[PBEsol] LaZrCo2Ge2 in P-3m1: volume per atom = 18 Å3/atom
[r2SCAN] Sr6Ag5In in Immm: volume per atom = 30 Å3/atom
[r2SCAN] CsAu in Fm-3m: volume per atom = 48 Å3/atom; vs experimental value: CsAu (Pm-3m): volume = 38.60 Å³/atom (293 K, diffraction)
[optB86b-vdW] Y2SiP in Cmcm: volume per atom = 22 Å3/atom
[PBEsol] CoCuAl2 in I4/mmm, +2% uniaxial strain along [110]: volume per atom = 12 Å3/atom
[r2SCAN] RbNaTa2O6 in P4/mmm: volume per atom = 13 Å3/atom
[r2SCAN] Ga2Al3BAs6 in Cm: volume per atom = 21 Å3/atom
[SevenNet-l3i5 (machine-learned potential)] Ru5NiSi6 in C2/m: volume per atom = 13 Å3/atom
[r2SCAN] Hf2AuAl2 in C2/m: volume per atom = 19 Å3/atom
[r2SCAN] LuInS2 in P63/mmc: volume per atom = 24 Å3/atom
[r2SCAN] FeScGaAlN4 in Cm: volume per atom = 11 Å3/atom
[r2SCANh] CaAg2SiSe4 in I222: volume per atom = 24 Å3/atom
[r2SCAN] Tc5CoGe2 in Amm2: volume per atom = 14 Å3/atom
[r2SCAN+rVV10] RbMg4BiSb2 in P4/mmm: volume per atom = 31 Å3/atom
[r2SCAN] Na2MnI5Br in I4mm: volume per atom = 39 Å3/atom
[r2SCAN] RbKCu4Cl4I2 in Pm, +4.5% biaxial strain in the (100) plane: volume per atom = 27 Å3/atom
[rev-vdW-DF2] NbWSe4 in Cm: volume per atom = 21 Å3/atom
[r2SCAN+U+rVV10] NaCuCo2Cl6 in C2/c: volume per atom = 23 Å3/atom
[r2SCAN] Ti3Se4 in C2/m: volume per atom = 20 Å3/atom
[PBEsol] GaPOSe3 in P1: volume per atom = 23 Å3/atom
[PBE0] bütschliite K2Ca(CO3)2: volume per atom = 14 Å3/atom; vs experimental value: volume = 13.83 Å³/atom (diffraction)
[HSE06] Al7NP6 in I-4m2: volume per atom = 19 Å3/atom
[rev-vdW-DF2] Zr2SSe2Te in Cm: volume per atom = 27 Å3/atom
[r2SCAN] Ba2Ga4Ge13 in Fd-3m, no spin: volume per atom = 25 Å3/atom
[PBEsol] CsPbCO3F in P-6m2, +1% biaxial strain in the (0001) plane: volume per atom = 18 Å3/atom; vs experimental value: unstrained CsPbCO3F (P-6m2): volume = 18.35 Å³/atom (293 K, diffraction)
[vdW-DF3-opt1] SrCaSnO4 in Pmc21: volume per atom = 14 Å3/atom
[r2SCAN] ZrAuAl in P6_3mc: volume per atom = 19 Å3/atom
[r2SCAN] TcOF2 in Pnna: volume per atom = 14 Å3/atom
[PBEsol] CsKGeCl6 in F-43m: volume per atom = 27 Å3/atom
[r2SCAN+rVV10] FrCuAm2S4 in Cmcm: volume per atom = 25 Å3/atom
[PBEsol] Ti2Pd5Cu in I4/mmm: volume per atom = 14 Å3/atom
[PBEsol] Sn7Te in Fm-3m: volume per atom = 27 Å3/atom